Simulation summary

Calculations on HfZrCSb (No. 186) with r2SCAN yield a mean atomic volume of 17.7 Å^3/atom.
Calculations on ZrPdZn (No. 71) with r2SCAN yield a mean atomic volume of 16.6 Å^3/atom.
Experimentally, MnSnF6 (R-3) has a volume of 14.93 Å³/atom (diffraction). With r²SCAN+U, we obtain for MnSnF6 (No. 148) a mean atomic volume of 14.5 Å^3/atom.
Calculations on K3Ca2BiO6 (No. 12) with r2SCAN yield a mean atomic volume of 15.7 Å^3/atom.
Calculations on HfPdZn2 (P4/mmm) with PBEsol yield a mean atomic volume of 15.9 Å^3/atom.
With revTPSS, we obtain for Hf3Mn2Co (No. 123) a mean atomic volume of 15.2 Å^3/atom.
With r2SCAN, we obtain for HfFe2Si2 (Pbcm) a mean atomic volume of 13.2 Å^3/atom.
Calculations on Rb2Cu3RhF12 (No. 166) with r²SCAN+U yield a mean atomic volume of 15.6 Å^3/atom.